DFT results

According to r2SCAN with HSE06 band edges, a vacant oxygen site in cubic In7GeIrO8 (space group F-43m) (16e site at (0.6, 0.6, 0.6), most favorable growth conditions for the defect) has a formation energy with Fermi level in mid gap of -0.34 eV.
According to DFT (r2SCAN), monoclinic La2OSe2 (space group P21/c) has a rms displacement along one axis at 0 K (La) of 0.035 Å, a rms displacement along one axis at 0 K (O) of 0.061 Å and a rms displacement along one axis at 0 K (Se) of 0.044 Å.
According to r2SCAN+rVV10, K2Ho2PaS6 (space group C2/m) has an effective density of valence states at 300 K of 9.1e+20 per cm³, a distance to the next valence band of its spin of 2.31 eV and a distance to the valence top of the other spin of 2.30 eV.
At the DFT (LDA) level, MoP (space group P-6m2) (+3.6% shear strain between [11-20] and [0001]) shows a lowest optical phonon at the zone centre (negative if imaginary) of 382.1 cm⁻¹.
At the rev-vdW-DF2 level, orthorhombic GeS (space group Imma) (P = 6 GPa) shows a volume of 22.3 Å³ per atom. When GeS (Pnma) at ambient pressure is measured, the volume is 20.54 Å³/atom (diffraction).
According to DFT (r2SCAN), rhombohedral Nb3MnFe8 (space group R3m) has a bulk modulus of 171 GPa.
According to r2SCAN+U shifted to the HSE06 gap, triclinic K4Ni3O6 (space group P1) has a computed onset above band gap of 0.05 eV, an onset of direct absorption at 10 per μm of 2.43 eV, a direct absorption at 589 nm of 0.00 per μm and an efficiency of an ideal solar cell 0.5 μm thick by direct absorption of 14.7 %.
At the DFT (r2SCAN) level, tetragonal CeCoGeH (space group P4/nmm) shows a highest mode slope of 13.2 cm-1/GPa, a highest mode Gruneisen parameter of 0.98, a least Gruneisen parameter of modes from 50 cm-1 of 0.68 and a bulk modulus of 66 GPa.
At the DFT (r2SCAN) level, the trigonal Al2WO6 (0001) surface (space group P-31m) (a half-occupied layer of Al termination above 3 O) shows an outer atoms move out from slab middle (Al) of -1.91 Å.
At the DFT (r2SCAN) level, Li3PmSc2S6 (space group C2/m) shows a hole mass (normal to the ab plane) of 0.46 m_e, a hole mass (along b) of 2.0 m_e and a hole mass (along a) of 2.0 m_e.
At the DFT (r2SCAN) level, hexagonal Ta3MoS6 (space group P6322) shows a field gradient Vzz (Mo) of 9.91 ×10²¹ V/m², a field gradient's asymmetry (Mo) of 0.12, a quadrupole coupling size (Mo) of 5.27 MHz, a highest NQR line (Mo) of 1.58 MHz, a field gradient Vzz (S) of 2.41 ×10²¹ V/m² and a field gradient's asymmetry (S) of 0.46.
According to DFT (r2SCAN), hexagonal Y3NiPt2Zn3 (space group P-62m) has a colour CIELAB (L*) of 78, a colour CIELAB (a*) of -7, a colour CIELAB (b*) of 2 and a colour CIELAB (C*) of 7.